When ZrPd2Pt5 intermetallic [I4/mmm] is calculated with DFT-r2SCAN, the E_form is -0.59 eV per atom.
We ran DFT-r2SCAN on Ag2GeMnS4 [I-4] and found that its E_form is -0.52 eV per atom.
We ran r2SCAN+rVV10 on NaCl-type tin(II) selenide and found that its E_form is -0.44 eV per atom. Experiment gives SnSe (Pnma) a formation enthalpy of -91 kJ/mol (298 K, thermochemical tables).
When MgCo2B6 [Immm] is calculated with DFT-r2SCAN, the E_form is -0.17 eV per atom.
When Ni13Pd2 intermetallic [P-1] is calculated with DFT-r2SCAN, the E_form is 0.10 eV per atom.
When Ti8VReOs2B12 [Pmmm] is calculated with DFT-PBEsol, the E_form is -0.96 eV per atom.
When Ta3Ge4Si2 [C222] is calculated with DFT (LDA) (remark: doubtful: it includes the strain energy of another functional's geometry), the E_form is -0.36 eV per atom.
We ran DFT-PBEsol on As2Fe2SeTe [P-1] and found that its E_form is -0.34 eV per atom.
We ran DFT (LDA) on Br3ClF2SnTl2 [Cm] (remark: doubtful: it includes the strain energy of another functional's geometry) and found that its E_form is -1.64 eV per atom.
When GeIPSn4 [I-4] is calculated with r2SCANh, the E_form is -0.03 eV per atom.
We ran PET-OMat-S (machine-learned potential) on CaCuB [P-6m2] and found that its E_form is 0.15 eV per atom.
When the cadmium mercury sulfide CdHg4S5 [Cm] is calculated with DFT-HSE06, the E_form is -0.35 eV per atom.
When Sn4STe3 [R-3m] is calculated with WC (remark: doubtful: it includes the strain energy of another functional's geometry), the E_form is -0.32 eV per atom.
We ran DFT-HSE06 on Pt4Ag [I4/m] and found that its E_form is 0.01 eV per atom.
We ran DFT-PBEsol on Al3As4In5Sb4 [R3m] and found that its E_form is -0.15 eV per atom.
When ZrAuGa2 intermetallic [P4/mmm] is calculated with PET-OMat-S (machine-learned potential), the E_form is -0.54 eV per atom.
We ran DFT-r2SCAN on K2O21S6Sn [P-3] and found that its E_form is -1.52 eV per atom.
When the lithium silver strontium fluoride Li4Ag3SrF12 [Im-3] is calculated with DFT-r2SCAN, the E_form is -2.52 eV per atom.
We ran r2SCAN+U on Ca2MnSbO6 [P-1] and found that its E_form is -2.54 eV per atom.
We ran DFT-r2SCAN on B2 CuTi and found that its E_form is -0.09 eV per atom. In experiments on CuTi (P4/nmm), the formation enthalpy is -19.2 kJ/mol (powder, high-temperature calorimetry).
We ran DFT-r2SCAN on LaSc2Fe [P4/mmm] and found that its E_form is 0.08 eV per atom.
We ran DFT-r2SCAN on perovskite CaH3Ni and found that its E_form is -0.52 eV per atom.
When Hg3Ga2S2Cl4 [C2/m] is calculated with HSEsol, the E_form is -0.82 eV per atom.
We ran DFT-PBEsol on La2Ni4GaAl3 intermetallic [P-4m2] and found that its E_form is -0.52 eV per atom.